formula & symmetry & case & method & remark & result & experiment \\
\hline
wurtzite BN & - & uniaxially strained by +2.4% along [11-20] & DFT (PBEsol) & - & volume 6.0 Å³/atom & unstrained BN (F-43m): volume 5.91 Å³/atom (diffraction) \\
zirconium tungsten oxide (ZrWO4) & I4_1/amd, tetragonal & at 300 kelvin & r2SCAN+U & - & frequency below which heat is carried in 100 nm grains (50%) 145 cm-1; frequency below which heat is carried in 100 nm grains (90%) 420 cm-1 & - \\
Nb6GeSb & Pm-3, cubic & superlattice period 1 + 1 & PET-OMat-S (machine-learned potential) & - & volume 18.1 Å³/atom & - \\
Zr5Co4Ru & P4/mmm & - & r2SCAN meta-GGA & - & resistivity times mean free path along worst axis 19.6 ×10⁻¹⁶ Ω m²; spin polarisation of current 38 % & - \\
Ba-Cu-Al compound BaCu4Al8 & I4/mmm, tetragonal & - & r2SCAN meta-GGA & - & quadrupole coupling size (Cu) 11.2 MHz; highest NQR line (Cu) 5.98 MHz & - \\
HfTi3Sb2 & I4mm & - & r2SCAN meta-GGA & - & calculated band gap with spin-orbit coupling 0.00 eV & - \\
spinel ZnGa2O4 & Fd-3m, cubic & - & r2SCAN meta-GGA & - & electronic permittivity 3.84; lowest optical vibration at Γ 133 cm⁻¹; highest vibration at Γ, with the longitudinal shift 709 cm⁻¹ & electronic permittivity 3.78 (single crystal, infrared ellipsometry) \\
palladium tin selenide (PdSn4Se3) & Pm, monoclinic & - & r2SCAN+rVV10 & - & electrons per atom (filled shells, Pd 4d) 9.4; band centre from the Fermi level (filled shells, Pd 4d) -2.97 eV; electrons per atom (filled shells, Sn 5s) 1.7; band centre from the Fermi level (filled shells, Sn 5s) -6.34 eV; electrons per atom (filled shells, Sn 5p) 2.0; electrons per atom (filled shells, Se 4p) 4.5 & - \\
amorphous Si30.2Sc3.7O66 & - & - & a learned potential & - & density 2.300 g/cm³; number density 66.807 atoms/nm³; mean coordination of the cations 4.097 & - \\
Ba2NiTeO6 & Fm-3m, cubic & - & r2SCAN+U & - & energy above hull 6 meV/atom; density 6.91 g/cm³; formation energy with spin-orbit coupling -2.190 eV/atom & - \\
Ta2NbSi2 & P4/mbm & Mn substituting for Nb, 1 in 6 & SOGGA & - & density of states within about 0.4 eV of the Fermi level 0.528 states/eV per atom; spin polarisation near the Fermi level -4.02 %; net spin moment of the cell 3.064 μB; largest spin moment on one atom 2.731 μB & - \\
barium zinc americium oxide (BaZnAm2O5) & I4/mcm, tetragonal & - & r2SCAN meta-GGA & - & effective density of valence states at 300 K 8.3e+19 per cm³; distance to the next valence band of its spin 0.04 eV; distance to the valence top of the other spin 1.97 eV & - \\
amorphous Al–Si–O–N (27.9 at.% Al, 13.1 at.% Si, 40.7 at.% O and 18.3 at.% N) & - & - & r2SCAN+rVV10 & a learned potential made the glass; this method failed its lab check; its conductivities tend to be low & Allen-Feldman thermal conductivity (100 K) 0.531 W/(m K); Allen-Feldman thermal conductivity (150 K) 0.845 W/(m K); Allen-Feldman thermal conductivity (200 K) 1.08 W/(m K); Allen-Feldman thermal conductivity (250 K) 1.26 W/(m K); Allen-Feldman thermal conductivity (400 K) 1.56 W/(m K); Allen-Feldman thermal conductivity (500 K) 1.66 W/(m K) & - \\
Cd3Te2S & P3m1, trigonal & electrons & HSE06 with spin–orbit coupling & - & Seebeck coefficient at 900 K (doping 1e+18 per cm³) -364 μV/K; Seebeck coefficient at 900 K (doping 1e+19 per cm³) -201 μV/K; Seebeck coefficient at 900 K (doping 1e+20 per cm³) -74 μV/K & - \\
CdSbI & P2_1/m, monoclinic & sheet, 1-layer & rVV10 & - & cleavage energy 0.27 J/m2 & - \\
Hf2ZrNi4Sb4 & I-42m & at 300 K & r2SCAN meta-GGA & - & median free path (heat carriers) 91 nm; median speed (heat carriers) 2.6 km/s; median lifetime (heat carriers) 26 ps & - \\
tantalum molybdenum nitride (Ta3MoN2) & P3m1, trigonal & biaxial ε_∥ = -1.5%, (0001) plane & r2SCAN meta-GGA & - & volume 12.9 Å³/atom & - \\
Chevrel phase InMo6S8 & - & - & r2SCAN meta-GGA & - & band centre from the Fermi level (filled shells, S 3p) -3.92 eV & - \\
scandium aluminum nitride (ScAlN2) & R-3m, rhombohedral & at a pressure of 4 GPa & r2SCAN meta-GGA & - & calculated smallest direct gap 2.994 eV & - \\
strontium yttrium tin oxide (Sr2Y2Sn2O) & I4/mmm, tetragonal & - & r2SCAN meta-GGA & - & reflectance (450 nm) 44 %; reflectance (550 nm) 43 %; reflectance (633 nm) 35 %; reflectance (650 nm) 35 % & - \\
gadolinium iridium hydride (GdIrH6) & R-3m, rhombohedral & - & r2SCAN meta-GGA & - & energy above hull 40 meV/atom; cohesive energy 3.67 eV/atom; density 8.64 g/cm³; formation energy with spin-orbit coupling -0.523 eV/atom & - \\
C5H10N7NaO2 & P-1, triclinic & (101) slab, H (out of NaH) termination above O (out of H2O), 2 H (out of H2O), N, CN, Na (out of NaH) and N, from the bulk band edges & HSE06 hybrid DFT & - & surface electron affinity 0.66 eV & - \\
Ca(OH)I & C2/m & - & r2SCAN+rVV10 & - & field gradient Vzz (Ca) 4.02 ×10²¹ V/m²; field gradient's asymmetry (Ca) 0.69; quadrupole coupling size (Ca) 3.96 MHz; highest NQR line (Ca) 0.806 MHz; field gradient Vzz (O) 12.3 ×10²¹ V/m²; field gradient's asymmetry (O) 0.01 & - \\
Ba2LuO4 & I4/mmm & - & r2SCAN meta-GGA & - & mean Bader basin volume (Ba) 24.6 Å³; mean Bader basin volume (Lu) 10.9 Å³; mean Bader basin volume (O) 15.6 Å³ & - \\
hafnium zirconium titanium nitride (HfZrTi2N2) & Pm, monoclinic & - & PET-MAD-S 1.6 (machine-learned potential) & - & lowest optical phonon at the zone centre (negative if imaginary) 97.61 cm⁻¹ & - \\
iron manganese boride (Fe2MnB2) & P4/mbm, tetragonal & - & r2SCAN meta-GGA & doubtful & formation energy -0.27 eV/atom & - \\
Ag-Rh compound Ag3Rh & P6_3/mmc, hexagonal & - & HISS+SOC & - & density of states within about 0.2 eV of the Fermi level 0.269 states/eV per atom & - \\
manganese iron fluoride (MnFeF4) & P2_1/c, monoclinic & - & r2SCAN+U & - & energy above hull 2 meV/atom; density 4.06 g/cm³ & - \\
Zn4P6N12S & I-43m & Zn vacancy & r2SCAN with HSE06 band edges & - & transition level above valence band (-1/-2) 1.95 eV; transition level below conduction band (-1/-2) 3.88 eV & - \\
La-Ni-Rh-Ga compound La2NiRh3Ga4 & P-4m2, tetragonal & - & r2SCAN meta-GGA & - & quadrupole coupling size (Ni) 1.51 MHz; highest NQR line (Ni) 0.755 MHz & - \\
titanium aluminum oxide (Ti3Al2O) & P4_132, cubic & - & r2SCAN meta-GGA & - & nearest neighbours (Ti–O) 2.15 Å; nearest neighbours (Al–Al) 2.54 Å & - \\
NaPH2 & Imm2, orthorhombic & - & DFT (PBEsol) & - & lowest optical phonon at the zone centre (negative if imaginary) 95.08 cm⁻¹ & - \\